{"compound": "AuInS2", "space_group": "Ibam", "method": "HSE06", "calculated direct band gap [eV]": 2.54, "calculated band gap with SOC [eV]": 2.22, "calculated direct gap Eg,dir with spin-orbit coupling included [eV]": 2.41}
{"compound": "TlScS2", "space_group": "P63/mmc", "method": "HSE06", "calculated direct band gap [eV]": 2.65, "calculated band gap with SOC [eV]": 1.24, "measured": "band gap = 1.51 eV (optical)"}
{"compound": "cubic perovskite barium titanate", "method": "HSE06", "calculated direct band gap [eV]": 3.31, "calculated band gap with SOC [eV]": 3.23, "measured": "band gap = 3.41 eV (thermal gap from high-temperature equilibrium conductivity (above 600 C), conductivity minimum vs PO2)"}
{"compound": "Sr2LaGaS5", "space_group": "Pna2_1, No. 33", "method": "r2SCAN", "calculated direct band gap [eV]": 2.76}
{"compound": "monoclinic silicon arsenide", "space_group": "C2/m, No. 12", "method": "r²SCAN+rVV10", "calculated direct band gap [eV]": 1.31, "measured": "band gap = 1.45 eV (powder, diffuse reflectance)"}
{"compound": "BaNiReO6", "space_group": "C2, No. 5", "method": "HSE06", "calculated direct band gap [eV]": 2.74, "calculated band gap with SOC [eV]": 2.55}
{"compound": "Cs3Tm2BiTe6", "space_group": "C2/m, No. 12", "method": "HSE06", "remark": "4f levels left out", "calculated direct band gap [eV]": 2.90}
{"compound": "BaZrNb2O8", "space_group": "P-3m1, No. 164", "method": "HSE06", "calculated direct band gap [eV]": 5.70, "calculated band gap with SOC [eV]": 5.59}
{"compound": "Cs2K2PuO6", "space_group": "C2/m, No. 12", "method": "HSE06", "calculated direct band gap [eV]": 2.61, "calculated band gap with SOC [eV]": 2.17, "calculated direct gap Eg,dir with spin-orbit coupling included [eV]": 2.19}
{"compound": "Li3Ca2IrO6", "space_group": "C2/m, No. 12", "method": "r2SCAN", "calculated direct band gap [eV]": 0.53, "calculated band gap with SOC [eV]": 0.49}
{"compound": "Ba2MoO5", "space_group": "I4mm, No. 107", "method": "HSE06", "calculated direct band gap [eV]": 4.58, "calculated band gap with SOC [eV]": 4.49}
{"compound": "Zr3TiO8", "space_group": "I-42m", "method": "HSE06", "calculated direct band gap [eV]": 5.20}
{"compound": "Tl3Tb2SbSe6", "space_group": "C2/m, No. 12", "method": "HSE06", "remark": "4f levels left out", "calculated direct band gap [eV]": 1.70, "calculated band gap with SOC [eV]": 0.89, "calculated direct gap Eg,dir with spin-orbit coupling included [eV]": 1.58}
{"compound": "Ba3Gd(BO3)3", "space_group": "R-3, No. 148", "method": "HSE06", "calculated direct band gap [eV]": 6.33}
{"compound": "SrCeScO4", "space_group": "Cmc2_1, No. 36", "method": "HSE06", "calculated direct band gap [eV]": 3.96}
{"compound": "manganese carbodiimide", "space_group": "R-3m, No. 166", "method": "HSE06", "calculated direct band gap [eV]": 3.83}